crystal & symmetry & system & method & result & measured \\
\hline
thortveitite-type Y2Si2O7 & - & - & HSE06+BSE & E_b (lowest direct exciton) 0.660 eV; refractive index at 589 nm including excitonic effects 1.810 & Y2Si2O7 (phase not stated): refractive index = 1.731 (at 589 nm, least principal value) \\
RhCu3Al6 & P3m1 & - & DFT-r2SCAN & Rh 4d PDOS at E_F (states/eV/Rh atom) 0.17; Cu 3d PDOS at E_F (states/eV/Cu atom) 0.042; Al 3p PDOS at E_F (states/eV/Al atom) 0.16 & - \\
ZrTa2Al & P4mm & - & DFT-r2SCAN & Zr 4d PDOS at E_F (states/eV/Zr atom) 0.72; Ta 5d PDOS at E_F (states/eV/Ta atom) 0.71; Al 3p PDOS at E_F (states/eV/Al atom) 0.39 & - \\
K3AsS4 & I-42m & - & DFT-PBEsol & cell volume per atom 34.7 Å³ per atom & - \\
BaLaCoO4 & P2_12_12_1 & - & DFT-HSE06 & computed bandgap 3.17 eV & - \\
CrPt6Cu & Fm-3m & - & DFT-PBEsol & density of states within about 0.4 eV of the Fermi energy 1.088 states/eV per atom; spin polarization around the Fermi energy 19.89 %; largest on-site spin moment 2.302 μ_B & - \\
Ba2TiTaO6 & Fm-3m & - & DFT-PBEsol & bulk elastic modulus 181 GPa & - \\
MgCuSi & P4/nmm & - & DFT-r2SCAN & shear modulus 47.3 GPa; Young's modulus of elasticity 121 GPa; Poisson's coefficient ν 0.28; ρ_calc 4.10 g/cm^3; bulk modulus B 90.6 GPa; A_U 0.10 & - \\
BaTa4O11 & P6_322 & - & DFT-HSE06 & computed bandgap 5.01 eV & - \\
InZr4TiN4 & Cm & - & DFT-PBEsol & density of states within about 0.2 eV of the Fermi energy 0.445 states/eV per atom & - \\
Ba2V(BO3)2 & C2/m & - & DFT-HSE06 & high-frequency dielectric constant 3.40; refractive index n 1.84; birefringence 0.124; R (below E_g) 0.088; α_el 14.9 Å³ per formula unit & - \\
Y4NiGe8 & Pmm2 & - & DFT-r2SCAN & cell volume per atom 20.2 Å³ per atom & - \\
CaMg12Zn5 & Immm & - & DFT-r2SCAN & ε_2^inter(3 eV) 5.2; ε_2^inter(5 eV) 1.5 & - \\
Tl4CaCdO8 & R3m & - & DFT-r2SCAN & cell volume per atom 15.4 Å³ per atom & - \\
omega-Nb & - & +1.5% uniaxial strain along [1-100] & PET-OMAD-S (machine-learned potential) & frequency of the lowest Γ-point optical mode (negative values denote imaginary frequencies) -179.1 cm⁻¹ & - \\
Ti7VN8 & Fm-3m & - & DFT-r2SCAN & L* value 85; color coordinate a* -6; CIELAB b* 39; colour coordinate C* (CIELAB) 40 & - \\
BiInS3 & P2_1/m & - & DD-RSH-CAM & computed direct band gap 2.442 eV & BiInS3 (Pnma): band gap = 1.3 eV (film, 500 nm, optical absorption) \\
La6PTe3S2 & C2/m & - & r²SCAN+rVV10 & 11 component of the elastic stiffness tensor in Voigt notation 117 GPa; 12 component of the elastic stiffness tensor in Voigt notation 36.0 GPa; 13 component of the elastic stiffness tensor in Voigt notation 53.6 GPa; 22 component of the elastic stiffness tensor in Voigt notation 118 GPa; 23 component of the elastic stiffness tensor in Voigt notation 53.8 GPa; 33 component of the elastic stiffness tensor in Voigt notation 106 GPa & - \\
SrTa4O11(10-12) (P6_322) with a Rh2S3(010) (Pbcn) overlayer & - & - & r²SCAN+rVV10 & work of separation 0.90 J m⁻²; shortest interatomic distance across the interface 2.11 Å; interface dipole Δ 0.21 eV & - \\
CdZrGeO5 & C2/c & - & DFT-PBEsol & frequency of the lowest Γ-point optical mode (negative values denote imaginary frequencies) -46.97 cm⁻¹; mean clamped-ion dielectric constant 4.090; directionally averaged long-wavelength refractive index 2.022 & - \\
CaAu2S2 & I41/amd & - & DFT-r2SCAN & 11 component of the elastic stiffness tensor in Voigt notation 63.4 GPa; 12 component of the elastic stiffness tensor in Voigt notation 21.9 GPa; 13 component of the elastic stiffness tensor in Voigt notation 43.1 GPa; 33 component of the elastic stiffness tensor in Voigt notation 114 GPa; 44 component of the elastic stiffness tensor in Voigt notation 12.9 GPa; 66 component of the elastic stiffness tensor in Voigt notation 10.7 GPa & - \\
Ga3AlAs3Sb & R3m & - & GFN1-xTB (tight binding) & cell volume per atom 24.6 Å³ per atom & - \\
La3Ir2PdSn3 & P-62m & - & DFT-r2SCAN & L* value 76; color coordinate a* 1; CIELAB b* 1; colour coordinate C* (CIELAB) 1 & - \\
Zr6In2N & P4/mmm & on the lattice of Ti6In2N & DFT (LDA) & density of states within about 0.2 eV of the Fermi energy 0.823 states/eV per atom & - \\